Simulation summary

crystal & symmetry & case & theory & remark & result & measured \\
\hline
LiBiF4 & I41/a & (101) surface, ending in F over Li & DFT (r2SCAN) & - & surface energy 0.4 J m-2 & - \\
Rb2Sn2S3 & I213 & - & PBEsol, with HSE06's band energies & - & acoustic phonon contribution to electron resistivity (to the nearest 5%) 5 %; electron momentum scattering time 18 fs; μ$_e$ (best axis, full e–ph matrix elements) 40 cm2/V·s; thermopower magnitude at an electron density of 10¹⁸ cm⁻³ from the same model 420 uV/K; electron density-of-states effective mass (HSE06) 0.86 m₀; acoustic scattering fraction of the p-type resistivity ρ$_{ac}$/ρ (nearest 5%) 0.00 % & - \\
cubic TaIr$_3$(111) on 1T-PdTe$_2$(0001) & - & - & r2SCAN+rVV10 & - & work of separation 2.24 J m-2; shortest film–substrate distance 2.59 Å; contact potential difference 0.632 eV & - \\
MgCd$_3$HgSe$_5$ & R3m, No. 160 & - & DFT (r2SCAN) & - & m$_e$* 0.08 m₀ & - \\
BeHg$_3$S$_4$ & I$\bar{4}$2m, No. 121 & under biaxial strain of -1% in the (001) plane & HISS & - & calculated band gap 1.9 eV & - \\
Na$_2$NiV$_2$O$_4$F$_6$·2H$_2$O & P2$_1$/c, No. 14 & - & r2SCAN+U & - & ⟨V$_{Bader}$⟩(Na) 8.1 Å3; ⟨V$_{Bader}$⟩(Ni) 8.7 Å3; ⟨V$_{Bader}$⟩(V) 6.4 Å3; ⟨V$_{Bader}$⟩(O) 15.0 Å3; ⟨V$_{Bader}$⟩(H) 1.8 Å3; ⟨V$_{Bader}$⟩(F) 13.9 Å3 & - \\
Sc$_4$Sn$_3$ & I$\bar{4}$3d, No. 220 & - & DFT (r2SCAN) & - & shear modulus 42.7 GPa; Young's modulus E 107 GPa; Poisson coefficient 0.26; mass density 5.32 g/cm3; bulk modulus 74.0 GPa; universal elastic anisotropy index 0.24 & - \\
HfZrN2O & I4mm & +1.5% uniaxial strain along [110], other dimensions held & DFT (r2SCAN) & - & calculated lowest direct band-gap energy E$_{dir}$ 2.388 eV & - \\
Pmc21 AlGaN2(010) [wurtzite (10-10)] on P42/mmc PtS(112), fit 2 & - & - & r2SCAN+rVV10 & - & work of separation 1.69 J m-2; shortest film–substrate distance 2.11 Å; interface dipole -0.698 eV & - \\
K$_2$Pt(CN)$_6$ & P$\bar{3}$1m, No. 162 & - & DFT (r2SCAN) & - & shear modulus 5.1 GPa; Young's modulus E 13.8 GPa; Poisson coefficient 0.36; mass density 2.23 g/cm3; bulk modulus 15.7 GPa; universal elastic anisotropy index 3.3 & - \\
alacranite (As8S9) & P2/c & As on S's site & r2SCAN+rVV10, against HSE06's band edges & - & donor ionization energy ΔE$_D$ from the conduction band edge 1.68 eV; E$_A$ − E$_V$ 1.51 eV; ionisation energy of the defect's deepest level with respect to the closer band edge 0.89 eV & - \\
ScPd$_2$Cu & I4/mmm, No. 139 & (100)-oriented surface, film 6.0 angstroms in thickness & DFT-PBEsol & - & vacuum work function 4.1 eV & - \\
Li$_5$Cu$_2$Fe$_5$O$_{12}$ & Imm2, No. 44 & window: 150 245 & r2SCAN+U+rVV10 & with a line 93% as strong at 203 cm⁻¹ & strongest IR peak position (150–245 cm⁻¹) 231 cm⁻¹ & - \\
CuCo$_2$(PO$_4$)$_2$ & P$\bar{1}$, No. 2 & - & r2SCAN+U & - & C$_{45}$ -7.1 GPa; C$_{46}$ 5.4 GPa; C$_{56}$ -7.0 GPa & - \\
YB$_2$C$_2$ & P4/mbm, No. 127 & - & DFT (r2SCAN) & - & plasma frequency 5.2 eV; root-mean-square Fermi velocity 0.77 ×10⁶ m/s; density of states at the Fermi level for both spins 0.18 per eV per atom; electron-phonon coupling strength 0.50; transport EPC parameter 0.53; median phonon energy weighted by α_tr²F(ω)/ω 38 meV & electron–phonon coupling constant 0.4 (polycrystal, by McMillan's formula, McMillan formula with Tc = 1.0 K) \\
La$_2$Ni$_3$AuSb$_4$ & P$\bar{4}$m2, No. 115 & - & DFT (r2SCAN) & - & density of states at the Fermi level with spin-orbit coupling 0.36 per eV per atom & - \\
AgZnPdF$_6$ & C2/c, No. 15 & at a temperature of 300 K & DFT (r2SCAN) & - & κ$_L$ 1.4 W/mK; k$_L$ (no isotope scattering) 1.4 W/mK; polycrystalline lattice thermal conductivity (100 nm grain size) 1.3 W/mK; thermal diffusivity of the lattice 0.54 mm²/s; C$_V$/V 2.59 MJ/(m³ K); heat-capacity-weighted phonon–phonon linewidth in per cent of frequency 5.6 & - \\
Ba$_7$SrBi$_4$Al$_4$O$_{24}$ & P$\bar{4}$3m, No. 215 & - & DFT (r2SCAN) & - & mass density 7.41 g/cm3; energy relative to competing phases 43 meV atom⁻¹; atomisation energy per atom 5.14 eV/atom & - \\
BaLa2PdO5 & P4/mbm & - & hybrid DFT (HSE06) & - & calculated direct band gap 4.30 eV & - \\
Sc$_4$RuIn & C2/c, No. 15 & - & DFT (r2SCAN) & - & worst-axis resistivity scaling figure of merit ρ$_0$ × λ 27.3 ×10⁻¹⁶ Ω m²; charge-current spin polarization P$_j$ -5 % & - \\
LiPdAl$_2$ & Fm$\bar{3}$m, No. 225 & - & DFT (r2SCAN) & - & shear modulus 62.0 GPa; Young's modulus E 158 GPa; Poisson coefficient 0.27; mass density 4.99 g/cm3; bulk modulus 115 GPa; universal elastic anisotropy index 2.5 & - \\
AgCdAlTe3 & Cm & - & r2SCAN+rVV10 and r2SCAN & signs depend on the cell's orientation & piezoelectric coefficient e31 -0.03 C/m²; piezoelectric coefficient e32 0.07 C/m²; piezoelectric coefficient e33 -0.04 C/m²; piezoelectric coefficient e35 -0.07 C/m² & - \\
CaSc$_2$O$_4$ & Cmcm, No. 63 & - & DFT (r2SCAN) & - & one-dimensional rms displacement of Ca atoms at 0 K 0.047 Å; one-dimensional rms displacement of Sc atoms at 0 K 0.040 Å; one-dimensional rms displacement of O atoms at 0 K 0.054 Å & - \\
platinum silicide (011)–aluminum(111) interface & - & - & r2SCAN+rVV10 & - & interlayer distance at the interface 1.91 Å & - \\